First-principles data

[vdW-DF3-opt2] CrC6O6 (chromium hexacarbonyl) (space group No. 62): unit-cell edge length a = 11.405 angstrom, unit-cell parameter b = 10.831 angstrom, unit-cell edge length c = 6.150 angstrom [measured: a = 11.474, b = 10.894, c = 6.189 Å (11 K, diffraction, on the paper's own axes)]